| crystal | space group | method | remark | result | measured |
|---|---|---|---|---|---|
| La₂YCoSn | P4/mmm, tetragonal | DFT-r2SCAN | - | E_hull 58 meV/atom; cohesive energy 4.44 eV per atom; DOS at EF 0.51 per eV per atom; unrenormalised electronic heat capacity coefficient 6.05 mJ/(mol K²); volumetric mass density 6.39 g cm⁻³; DFT+SOC formation energy -0.443 eV per atom | - |
| Ni–W–P metallic glass (78 at.% Ni, 8 at.% W and 14 at.% P) | - | DFT-r2SCAN | a learned potential made the glass | phonon contribution to the entropy at 300 K 3.51 k_B per atom; zero-point energy (ZPE) 38.9 meV/atom | - |
| CrMn₅Co₂ | I4/mmm, tetragonal | DFT-r2SCAN | - | E_hull 39 meV/atom; cohesive energy 3.77 eV per atom; DOS at EF 0.38 per eV per atom; unrenormalised electronic heat capacity coefficient 7.12 mJ/(mol K²); volumetric mass density 7.21 g cm⁻³ | - |
| gold diantimonide (AuSb2) | Pa3̄, cubic | DFT-r2SCAN | - | constant-volume heat capacity at 50 K 37.8 J/(mol K); constant-volume heat capacity at 100 K 60.6 J/(mol K); constant-volume heat capacity at 200 K 70.8 J/(mol K); constant-volume heat capacity at 298 K 72.9 J/(mol K); constant-volume heat capacity at 600 K 74.4 J/(mol K); constant-volume heat capacity at 1000 K 74.7 J/(mol K) | heat capacity 76.02 J/(mol K) (298.15 K, adiabatic calorimetry) |